Computed values

BiY₅Sb₄ (Immm); r2SCAN+rVV10; ε′(633 nm) 8.5; imaginary part of the dielectric function at 633 nm 12
LaBa₂TeO₆ (I4/m); HSE06 hybrid DFT; largest absolute integrated magnetization in any Te atomic sphere 0.15 μB; largest absolute integrated magnetization in any O atomic sphere 0.12 μB
SiC₂N₄ (Pn3̄m); GLLB-SC; calculated lowest direct band-gap energy E_dir 6.994 eV
NbPd6Ag5 (Cmmm); r2SCAN meta-GGA; Nb 4d PDOS per atom integrated over occupied states 3.9; Nb 4d-band center vs. E_F (occupied states) -3.30 eV; Pd 4d PDOS per atom integrated over occupied states 9.4; Pd 4d-band center vs. E_F (occupied states) -2.76 eV; Ag 4d PDOS per atom integrated over occupied states 9.8; Ag 4d-band center vs. E_F (occupied states) -4.62 eV
α-cristobalite GeO₂ (P4₁2₁2), +0.75% [100] uniaxial strain; DFT (PBEsol); lowest q = 0 optical phonon frequency ν_opt (minus sign if imaginary) 68.56 cm-1; average ε_∞ 2.974; long-wavelength refractive index n_∞ averaged over polarisation directions 1.725; vs observed: unstrained GeO2 (P42/mnm): electronic permittivity = 4.1 (in the basal plane); unstrained GeO2 (amorphous): refractive index = 1.6176 (at 486 nm)
Am₂FeCoO₆ (P2₁/c); r2SCAN+U; calculated bandgap 0.3 eV
Ga₂NP (R3m), -3% biaxial strain parallel to (0001); SevenNet-0 (machine-learned potential) (remark: without LO-TO splitting); top zone-centre optical mode 488 cm-1
MoWV₂Ta₂ (P4mm), using the Ta₂V₂WCr cell parameters; PET-OMat-S (machine-learned potential) (remark: without LO-TO splitting); top zone-centre optical mode 299 cm-1
ReAcCaO₆ (P312); r2SCAN shifted to the HSE06 gap; refractive index in the long-wavelength limit 2.16; high-frequency dielectric constant ε_∞ 4.67; n at 589 nm 2.27; long-wavelength Δn 0.010; birefringence at 589 nm 0.003; Abbe value 14
AlPdTe₄ (C2/m), -0.8% biaxial strain parallel to (001); PBEsol+DMFT; maximum dynamically screened moment of a d shell in the paramagnetic state 0.000 μB; instantaneous d-shell moment (maximum over sites) 0.821 μB; quasiparticle mass enhancement 1/Z 1.005
Cd₅OS₄ (I4̄m2), electrons as charge carriers; HSE06 with spin–orbit coupling; Seebeck coefficient (1e+18 cm⁻³ doping, 300 K) -267 μV K⁻¹; Seebeck coefficient (1e+19 cm⁻³ doping, 300 K) -103 μV K⁻¹; Seebeck coefficient (1e+20 cm⁻³ doping, 300 K) -28 μV K⁻¹
Pt₃PdCr (C2/m); r2SCAN meta-GGA; absolute value of eQV_zz/h at the palladium nucleus 30.4 MHz; highest NQR transition frequency for Pd 8.99 MHz
InGdBa₃S₆ (R3̄c); r2SCAN+rVV10; saturation magnetic polarisation J_s 0.28 T
MgPd7Sb2As2 (I4/mmm); r2SCAN meta-GGA; density of states at the Fermi level 0.43 per eV per atom
RhZrLa (P4/nmm); r2SCAN meta-GGA; La 5d PDOS per atom integrated over occupied states 2.3; La 5d-band center vs. E_F (occupied states) -1.58 eV; La 4f PDOS per atom integrated over occupied states 0.1; La 4f-band center vs. E_F (occupied states) -1.78 eV; Zr 4d PDOS per atom integrated over occupied states 2.9; Zr 4d-band center vs. E_F (occupied states) -2.13 eV
Na3ScU2N6 (C2/m); r2SCAN shifted to the HSE06 gap; refractive index in the long-wavelength limit 2.51; high-frequency dielectric constant ε_∞ 6.32; n at 589 nm 2.70; long-wavelength Δn 0.504; birefringence at 589 nm 0.616; Abbe value 9.5
Ir₂PaCa₂ (C2/c); r2SCAN meta-GGA; volume-normalized absorption cross section of a small nanosphere in water (400–700 nm) 13 μm²/μm³; volume-normalized absorption cross section of a small nanosphere in water (700–1350 nm) 5.1 μm²/μm³
LiMnTeO6 (P312); r2SCAN meta-GGA; magnetic moment on the manganese atom 2.25 μB; magnetic moment on the oxygen atom -0.10 μB
YFeNiSi2 (I-4m2); r2SCAN meta-GGA; maximum spin moment within an atomic sphere 1.89 μB
AlFe₂Si (P4/mmm), -1.2% biaxial strain parallel to (100); SCAN; volume per atom 10 A^3/atom
SbS (P-3m1); r2SCAN+D4; volume per atom 26 A^3/atom
crystalline MoPt/amorphous ZrO₂, with 2 interfacial O atoms per nm²; r2SCAN meta-GGA (remark: a learned potential made the glass; this method failed its lab check); WF_eff 4.628 eV
PbVO₂H₂F₃ (P1̄); r2SCAN+U+rVV10; average Bader volume of Pb 21.2 Å³; average Bader volume of V 7.8 Å³; average Bader volume of O 14.2 Å³; average Bader volume of H 1.5 Å³; average Bader volume of F 14.0 Å³
6R-PbI₂ (R3̄m); r2SCAN+rVV10; maximum phonon frequency 127 cm-1; highest zone-center longitudinal optical phonon frequency 125 cm-1; centroid of the phonon DOS 65 cm-1; Debye temperature from the mean phonon frequency 124 K; widest phononic band gap 8 cm-1; zero-point energy 12.0 meV per atom; vs observed: PbI2 (CdI2 type, P-3m1): Debye temperature = 99.4 K (298 K, from elastic constants, Hill average of single-crystal elastic constants, Brillouin scattering)
DyTb₃Li₄Te₈ (R3̄m); r2SCAN+rVV10; m* of holes parallel to the (001) plane 1.1 m_e; hole eff. mass (c direction) 0.28 m_e
FeB-type NiY(001) slab (Pnma), top layer NiY, then NiY; r2SCAN meta-GGA; directionally averaged tensile surface stress 1.3 N/m
AlGaAu₅ (Imma); r2SCAN meta-GGA; unscreened Drude ħω_p 5.91 eV; localised surface plasmon Q factor (−ε_1/ε_2) for 633 nm light 1.6; percentage of solar radiation absorbed by an opaque slab 20 %; visible transmittance T_vis at a film thickness of 10 nm 29 %; width of the hyperbolic frequency range 0.00 eV; mean imaginary dielectric constant ε₂ due to interband transitions at wavelengths of 800 to 2500 nm 61
C6H6NO5P (Fdd2); r2SCAN+rVV10; average electron effective mass 6.70 m_e
InGaZnO4 (P2/m), Zn on Ga's site next to a vacancy of In, an ordered alloy; HSE06 hybrid DFT (remark: the host may rearrange around Zn_Ga–v_In(-1); Zn_Ga–v_In can rearrange into a lower defect); metastable (-/2-) double acceptor level above the valence band 2.08 eV; metastable (-/2-) double acceptor level below the conduction band 0.90 eV
Ti3Fe3N (Fd-3m), double counting: fixed, bands: r2scan, kelvin: 600; r2SCAN+DMFT at 600 K with a fixed double counting, paramagnetic; gap in the paramagnetic DMFT spectral function 0.0 eV; max. long-lived local moment m_z (DMFT, PM phase) 0.75 μB; largest unscreened (instantaneous) local moment along one axis within DMFT 1.92 μB
MoBaNaF₆ (P312); r2SCAN+U; average electron effective mass 0.57 m_e
Cu₄KAsS₄ (P2₁), nitrogen at the sulfur position (N_S), 2a site at x = 0.04, y = 0.44, z = 0.6, growth conditions giving the lowest defect formation energy; r2SCAN with HSE06 band edges; ΔH_f (E_F = E_VBM + E_g/2) 2.35 eV